Experiment gives Te2SO7 (Pmn21, 20 atoms per cell, diffraction) a cell volume of 287 Å³.
Experiments find that PH3O4 (P212121, Z = 8, 295 K, diffraction) has a cell volume of 555 Å³.
Experiment gives C10H9NO3S (P-1, Z = 2, 296 K, diffraction) a cell volume of 519 Å³.
Experiment gives Tl4V5CdClO15 (P4, 26 atoms per cell, diffraction) a cell volume of 452 Å³.
Experiments find that Cs3CoCl5 (I4/mcm, 36 atoms per cell, 10 K, diffraction) has a cell volume of 1190 Å³.
Experiment gives CrO(OH) (α, rhombohedral, R3m, hexagonal axes, Z = 3, deuterated sample (CrOOD), neutron powder diffraction) a cell volume of 104 Å³.
Experiment gives HgTe (zincblende, F-43m, 8 atoms per cell, 298 K) a cell volume of 270 Å³.
Experiment gives SrWO4 (scheelite, I41/a, 24 atoms per cell, powder, XRD Rietveld refinement) a cell volume of 351 Å³.
Experiments find that HfS2 (CdI2 type, P-3m1, Z = 1) has a cell volume of 66 Å³.
Experiments find that C10H14B2Cl4N2O4Pt (P-1, Z = 1, 293 K, diffraction) has a cell volume of 433 Å³.
Experiment gives C12H8BrFO (Cc, Z = 4, 150 K, diffraction) a cell volume of 1030 Å³.
Experiment gives KFeF3 (cubic perovskite, Pm-3m, Z = 1, 298 K, X-ray powder diffraction) a cell volume of 70 Å³.